## AlB2-type MgB₂
r²SCAN results
energy above hull: 0.0 meV/atom
cohesive energy: 4.88 eV/atom
states at Fermi level: 0.22 per eV per atom
unenhanced Sommerfeld coefficient: 1.53 mJ/(mol K²)
density: 2.66 g/cm³
experiment: cohesive energy = 323.3 kcal/mol, or 4.673 eV per atom (derived from the formation enthalpy), Sommerfeld coefficient = 2.529 mJ/(mol K²) (polycrystal, specific heat), density = 2.57 g/cm³

## triclinic PdSi₄P₄ (P1)
r²SCAN results
energy above hull: 47 meV/atom
cohesive energy: 4.26 eV/atom
states at Fermi level: 0.04 per eV per atom
unenhanced Sommerfeld coefficient: 0.90 mJ/(mol K²)
density: 3.51 g/cm³

## trigonal HfZrTiTe₆ (P312)
PBEsol+DMFT results
electronic heat capacity coefficient γ: 7.983 mJ/(mol K²)

## tetragonal La₂MgPd₃Ge₄ (P4̄m2)
r²SCAN results
energy above hull: 19 meV/atom
cohesive energy: 4.57 eV/atom
states at Fermi level: 0.39 per eV per atom
unenhanced Sommerfeld coefficient: 9.3 mJ/(mol K²)
density: 7.55 g/cm³

## orthorhombic Sc₁₁Pt₄Ga₉ (Cmmm)
r²SCAN results
energy above hull: 26 meV/atom
cohesive energy: 4.76 eV/atom
states at Fermi level: 0.43 per eV per atom
unenhanced Sommerfeld coefficient: 24.5 mJ/(mol K²)
density: 7.10 g/cm³
formation energy with spin-orbit coupling: -0.894 eV/atom

## Sc2AlN3 (Immm)
PBEsol results
lowest optical phonon at the zone centre (negative if imaginary): 125.1 cm⁻¹
mean linear thermal expansion coefficient at 300 K: 9.797 10⁻⁶/K
mean Grüneisen parameter at 300 K: 2.191
heat capacity at constant pressure at 300 K: 113.04 J/(mol K)
entropy at 298.15 K: 90.24 J/(mol K)

## monoclinic TlAg₂TeBr₈ (P2/m)
r2SCAN+rVV10 results
energy above hull: 63 meV/atom
cohesive energy: 2.36 eV/atom
states at Fermi level: 0.16 per eV per atom
unenhanced Sommerfeld coefficient: 4.4 mJ/(mol K²)
density: 5.33 g/cm³
formation energy with spin-orbit coupling: -0.421 eV/atom

## monoclinic Na₃BiO₄ (P2/c)
r²SCAN results
vibrational entropy (50 K): 12.0 J/(mol K)
vibrational entropy (100 K): 45.6 J/(mol K)
vibrational entropy (200 K): 120.8 J/(mol K)
vibrational entropy (298 K): 182.4 J/(mol K)
vibrational entropy (600 K): 308.8 J/(mol K)
vibrational entropy (1000 K): 407.2 J/(mol K)

## orthorhombic BiIn₂Se₄I (Pnma)
r2SCAN+rVV10 results
vibrational entropy (50 K): 70.4 J/(mol K)
vibrational entropy (100 K): 158.4 J/(mol K)
vibrational entropy (200 K): 278.4 J/(mol K)
vibrational entropy (298 K): 354.4 J/(mol K)
vibrational entropy (600 K): 491.2 J/(mol K)
vibrational entropy (1000 K): 592.8 J/(mol K)

## Sc4Ir7Ge6 (Im-3m)
r²SCAN results
volume at 300 K: 16.04 Å³/atom
density at 300 K: 11.94 g/cm³
static bulk modulus: 193 GPa
bulk modulus at 0 K: 190 GPa
bulk modulus at 300 K: 186 GPa
heat capacity at constant pressure at 300 K: 410 J/(mol K)

## Hf₀.₅₄Nb₀.₂₄Zr₀.₂₂O₂.₁₂ glass
r2SCAN+rVV10 results
remark: a learned potential made the glass
vibrational entropy at 300 K: 2.36 k_B per atom
zero-point energy: 69.2 meV/atom

## tetragonal Co₃RhPt₁₂ (P4/mmm)
r²SCAN results
energy above hull: 5 meV/atom
cohesive energy: 5.59 eV/atom
states at Fermi level: 0.99 per eV per atom
unenhanced Sommerfeld coefficient: 37.3 mJ/(mol K²)
density: 18.61 g/cm³
formation energy with spin-orbit coupling: -0.092 eV/atom

## hexagonal RbAu₅ (P6/mmm)
r²SCAN results
energy above hull: 0.0 meV/atom
cohesive energy: 3.19 eV/atom
states at Fermi level: 0.22 per eV per atom
unenhanced Sommerfeld coefficient: 3.12 mJ/(mol K²)
density: 13.47 g/cm³
formation energy with spin-orbit coupling: -0.209 eV/atom

## GdMoB4 (Pbam)
harmonic phonons (r2SCAN, with PBEsol+U's Born charges) results
vibrational entropy at 298 K by r2SCAN: 84.6 J/(mol K)
harmonic heat capacity at 298 K by r2SCAN: 98.4 J/(mol K)
highest phonon at Γ without the LO shift by r2SCAN: 852 cm⁻¹
most imaginary phonon (negative, or 0 if there is none) by r2SCAN: 0 cm⁻¹
lowest optical phonon at Γ (negative if imaginary) by r2SCAN: 109 cm⁻¹
mean phonon frequency by r2SCAN: 465 cm⁻¹

## monoclinic La₄SbTe₂S (P2/m)
r2SCAN+rVV10 results
energy above hull: 38 meV/atom
cohesive energy: 5.38 eV/atom
states at Fermi level: 0.49 per eV per atom
unenhanced Sommerfeld coefficient: 9.20 mJ/(mol K²)
density: 6.28 g/cm³
formation energy with spin-orbit coupling: -1.903 eV/atom

## LiTi2N3 (Immm)
r2SCAN, harmonic results
ratio of the lowest phonon gap's upper edge to its lower (1 if there is no gap) by r2SCAN: 1
zero-point energy by r2SCAN: 76.3 meV per atom
vibrational entropy at 298 K by r2SCAN: 89.4 J/(mol K)

## Mg2FeH6 (Fm-3m)
PBEsol results
lowest optical phonon at the zone centre (negative if imaginary): 222.0 cm⁻¹
mean linear thermal expansion coefficient at 300 K: 17.72 10⁻⁶/K
mean Grüneisen parameter at 300 K: 1.645
heat capacity at constant pressure at 300 K: 107.55 J/(mol K)
entropy at 298.15 K: 89.127 J/(mol K)
experiment: linear thermal expansion coefficient = 19.5 10⁻⁶/K (powder, 295 K, high-temperature X-ray diffraction)

## orthorhombic PdPtS₂ (Pmmm)
r2SCAN, harmonic results
ratio of the lowest phonon gap's upper edge to its lower (1 if there is no gap) by r2SCAN: 1.34
zero-point energy by r2SCAN: 45.1 meV per atom
vibrational entropy at 298 K by r2SCAN: 111.2 J/(mol K)

## monoclinic K₂Pu₂O₇ (C2/c)
r²SCAN results
isochoric heat capacity (50 K): 59 J/(mol K)
isochoric heat capacity (100 K): 123 J/(mol K)
isochoric heat capacity (200 K): 197 J/(mol K)
isochoric heat capacity (298 K): 229 J/(mol K)
isochoric heat capacity (600 K): 261 J/(mol K)
isochoric heat capacity (1000 K): 270 J/(mol K)

## In3AlP4 (I-42m)
PBEsol results
lowest optical phonon at the zone centre (negative if imaginary): 71.07 cm⁻¹
mean linear thermal expansion coefficient at 300 K: 3.632 10⁻⁶/K
mean Grüneisen parameter at 300 K: 0.509
heat capacity at constant pressure at 300 K: 177.36 J/(mol K)
entropy at 298.15 K: 237.28 J/(mol K)

## TiMnSi (P-62m)
r²SCAN results
energy above hull: 0.0 meV/atom
cohesive energy: 4.86 eV/atom
states at Fermi level: 0.44 per eV per atom
unenhanced Sommerfeld coefficient: 3.09 mJ/(mol K²)
density: 5.08 g/cm³

## stannite Cu2CdGeSe4 (I-42m)
r²SCAN results
isochoric heat capacity (50 K): 76.0 J/(mol K)
isochoric heat capacity (100 K): 139.2 J/(mol K)
isochoric heat capacity (200 K): 180.0 J/(mol K)
isochoric heat capacity (298 K): 190.4 J/(mol K)
isochoric heat capacity (600 K): 196.8 J/(mol K)
isochoric heat capacity (1000 K): 198.4 J/(mol K)

## orthorhombic Ta₄Mo₃Rh (Pmmm)
r²SCAN results
energy above hull: 10 meV/atom
cohesive energy: 7.08 eV/atom
states at Fermi level: 0.59 per eV per atom
unenhanced Sommerfeld coefficient: 11.20 mJ/(mol K²)
density: 14.08 g/cm³
formation energy with spin-orbit coupling: -0.317 eV/atom

## cubic Gd₂AgHg (Fm3̄m)
r²SCAN results
energy above hull: 12 meV/atom
cohesive energy: 3.24 eV/atom
states at Fermi level: 0.75 per eV per atom
unenhanced Sommerfeld coefficient: 7.04 mJ/(mol K²)
density: 10.22 g/cm³
formation energy with spin-orbit coupling: -0.431 eV/atom

## orthorhombic Ti₃Sn
r²SCAN results
energy above hull: 5 meV/atom
cohesive energy: 4.67 eV/atom
states at Fermi level: 0.71 per eV per atom
unenhanced Sommerfeld coefficient: 6.72 mJ/(mol K²)
density: 6.03 g/cm³
formation energy with spin-orbit coupling: -0.338 eV/atom
experiment: Ti3Sn (P63/mmc): density = 6 g/cm³

## orthorhombic ordered Ta₀.₅Nb₀.₅ (Cmmm)
PBEsol+DMFT results
electronic heat capacity coefficient γ: 3.375 mJ/(mol K²)
experiment: Ta0.5Nb0.5 (alloy, Im-3m): Sommerfeld coefficient = 6.3 mJ/(mol K²)

## monoclinic MgPSe₂S (C2/m)
r2SCAN+rVV10 results
vibrational entropy (50 K): 15.5 J/(mol K)
vibrational entropy (100 K): 47.5 J/(mol K)
vibrational entropy (200 K): 104.5 J/(mol K)
vibrational entropy (298 K): 146.0 J/(mol K)
vibrational entropy (600 K): 227.5 J/(mol K)
vibrational entropy (1000 K): 289.5 J/(mol K)

## cubic TiAl₃
PBEsol+DMFT results
electronic heat capacity coefficient γ: 5.920 mJ/(mol K²)

## orthorhombic Rh₂SiSb (Pmc2₁)
r²SCAN results
energy above hull: 96 meV/atom
cohesive energy: 5.15 eV/atom
states at Fermi level: 0.15 per eV per atom
unenhanced Sommerfeld coefficient: 1.44 mJ/(mol K²)
density: 8.94 g/cm³
formation energy with spin-orbit coupling: -0.623 eV/atom

## orthorhombic Fe₃Al₂ (Fdd2)
r²SCAN results
energy above hull: 82 meV/atom
cohesive energy: 4.39 eV/atom
states at Fermi level: 0.48 per eV per atom
unenhanced Sommerfeld coefficient: 5.70 mJ/(mol K²)
density: 5.81 g/cm³

## Sb₀.₃₇Ge₀.₃₁Te₀.₂₇Se₀.₀₅ glass
r2SCAN+rVV10 results
remark: a learned potential made the glass
vibrational entropy at 300 K: 5.45 k_B per atom
zero-point energy: 21.4 meV/atom

## trigonal Cs₃Ag₂PdBr₉ (P3̄m1)
r2SCAN+rVV10 results
energy above hull: 9 meV/atom
cohesive energy: 2.89 eV/atom
states at Fermi level: 0.24 per eV per atom
unenhanced Sommerfeld coefficient: 8.4 mJ/(mol K²)
density: 5.25 g/cm³